Computed values

| Crystal | Symmetry | Method | Mean atomic volume [A^3/atom] | experiment |
|---|---|---|---|---|
| Ni$_{2}$B | I4/mcm | DFT-PBE | 9 | volume = 8.82 Å³/atom (diffraction) |
| ThCs$_{2}$Cl$_{6}$ | P-3m1 | r2SCAN+rVV10 | 33 | volume = 33.68 Å³/atom (diffraction) |